{"compound": "CaIn12Sn6", "space_group": "R-3", "system": "119Sn Mössbauer spectrum", "method": "r2SCAN meta-GGA", "Sn isomer shift relative to CaSnO3 or SnO2 [mm/s]": 2.53, "quadrupole splitting (QS) at the Sn site [mm/s]": -0.98, "electric field gradient (EFG) Vzz at tin nuclei [×10²¹ V/m²]": 11.6, "η of the EFG at Sn": 0.37}
{"compound": "Ba2MgP2", "space_group": "Cmc21", "method": "HSE06 hybrid DFT", "calculated minimum vertical gap between the valence and conduction bands [eV]": 1.80, "calculated Eg^SOC [eV]": 1.56}
{"compound": "NiPdAu2Bi6", "space_group": "P21/c", "method": "r2SCAN+rVV10", "Ni–Bi nearest-neighbor distance [angstrom]": 2.63, "Pd–Bi nearest-neighbor distance [angstrom]": 2.80, "Au–Bi nearest-neighbor distance [angstrom]": 2.83}
{"compound": "Ca2 Np1 Te6 Tl3", "space_group": "#12", "method": "r2SCAN+rVV10", "formation enthalpy [eV atom⁻¹]": -1.01}
{"compound": "Mo1 Pt2", "space_group": "#71", "system": "under uniaxial strain of -0.5% in the [100] direction", "method": "MEAM (force field)", "softest optical mode frequency at q = 0 (negative if unstable) [cm-1]": 84.73}
{"compound": "In1 Mn1 O5 Y1", "space_group": "#55", "method": "r2SCAN+U", "density ρ [g/cm3]": 5.90, "energy relative to the most stable decomposition products [meV atom⁻¹]": 29}
{"compound": "Co2 Fe1 Ga2 Ir2 Zn1", "space_group": "#123", "system": "(2+2) SL", "method": "HISS", "calculated bandgap [eV]": 0.00}
{"compound": "As2 V1 Zr6", "space_group": "#189", "method": "r2SCAN meta-GGA", "magnetic moment [Bohr magnetons per atom]": 0.00}
{"compound": "wurtzite magnesium telluride", "space_group": "#186", "method": "r2SCAN+rVV10", "volume [Å³/atom]": 33.4, "expt.": "volume 33.00 Å³/atom (diffraction)"}
{"compound": "double perovskite Ba2NiOsO6", "system": "(111) surface plane, top layer a half layer of Ni, then BaO3", "method": "r2SCAN meta-GGA", "shift of the outer Ni atoms toward the vacuum, relative to the slab midplane [angstrom]": -0.64}
{"compound": "Sn8SiC7", "space_group": "P3m1", "system": "at 2 GPa", "method": "r2SCAN+rVV10", "average DOS within approximately ±0.4 eV of the Fermi level [states/eV per atom]": 0.248}
{"compound": "F2 In2 O5 Ra3", "space_group": "#139", "method": "r2SCAN meta-GGA", "formation enthalpy [eV atom⁻¹]": -2.71}
{"compound": "Br6 Cs1 Dy1 Ge1", "space_group": "#149", "method": "r2SCAN+rVV10", "remark": "4f levels left out", "distance to the convex hull [meV atom⁻¹]": 46, "density ρ [g/cm3]": 3.95}
{"compound": "Ag2 F8 Zn1", "space_group": "#14", "method": "r2SCAN meta-GGA", "electric field gradient (EFG) Vzz at silver nuclei [×10²¹ V/m²]": -23.5, "η of the EFG at Ag": 0.08, "electric field gradient (EFG) Vzz at zinc nuclei [×10²¹ V/m²]": -2.68, "η of the EFG at Zn": 0.19, "size of the Zn NMR quadrupolar coupling CQ [MHz]": 7.92, "highest nuclear quadrupole resonance frequency of zinc [MHz]": 2.36}
{"compound": "glassy Si0.52La0.25Zr0.23O1.875", "method": "r2SCAN+rVV10", "remark": "a learned potential made the glass; this method failed its lab check; its conductivities tend to be low", "AF thermal conductivity at 600 K [W/m·K]": 0.794}
{"compound": "trippkeite copper(II) metaarsenite", "method": "HSE06+D3, Reuss's bound, as under hydrostatic pressure", "K0 [GPa]": 37}
{"compound": "Al1 Er1 Ni1", "space_group": "#189", "system": "(20-21) surface plane, treated as non-magnetic", "method": "r2SCAN meta-GGA", "surface energy per unit area [J/m²]": 1.54}
{"compound": "film of LiF(100) (Fm-3m) on Bi2O2Se(112) (I4/mmm)", "method": "r2SCAN+rVV10 with HSE06 band edges", "hole barrier from LiF into Bi2O2Se [eV]": -4.44, "electron barrier from Bi2O2Se into LiF [eV]": 6.46}
{"compound": "Li3 O6 Tc2", "space_group": "#12", "method": "r2SCAN shifted to the HSE06 gap", "long-wavelength refractive index": 3.88, "electronic dielectric constant": 15.1, "optical constant n at 589 nm": 2.99, "Δn(λ → ∞)": 2.932, "589 nm birefringence": 1.635, "direct absorption onset at α = 1 μm⁻¹ [eV]": 0.65}
{"compound": "B2 cesium bromide", "method": "AM05", "elastic constant C33 [GPa]": 27.0, "elastic constant C44 [GPa]": 4.9, "elastic constant C66 [GPa]": 4.9, "expt.": "C44 7.6 GPa (single crystal, 298 K, adiabatic)"}
{"compound": "β-Sn", "space_group": "I41/amd", "system": "-2% biaxial strain in the (110) plane", "method": "HSE06 hybrid DFT", "softest optical mode frequency at q = 0 (negative if unstable) [cm-1]": 46.52}
{"compound": "Ba2MnZrSe5", "space_group": "Cmc21", "method": "r2SCAN+rVV10 shifted to the HSE06 gap", "calculated E_onset − Eg [eV]": 0.31, "direct absorption onset at α = 10 μm⁻¹ [eV]": 2.51, "direct absorption coefficient at 589 nm [per μm]": 2.0, "limiting efficiency of a 0.5-micrometre-thick solar cell based on the direct absorption spectrum [%]": 23.0}
{"compound": "calcium titanate (CaTiO3)", "space_group": "#63", "system": "free carriers (electrons)", "method": "r2SCAN+SOC", "highest power factor normalised by the relaxation time at 300 K [×10¹⁰ W/(m K² s)]": 19, "highest power factor normalised by the relaxation time at 600 K [×10¹⁰ W/(m K² s)]": 58, "highest power factor normalised by the relaxation time at 900 K [×10¹⁰ W/(m K² s)]": 93}
{"compound": "wurtzite cadmium sulfide", "system": "+1% (11-20) biaxial strain", "method": "TASK", "calculated minimum direct band gap [eV]": 2.584, "expt.": "unstrained CdS (P63mc): band gap 2.4 eV (295 K)"}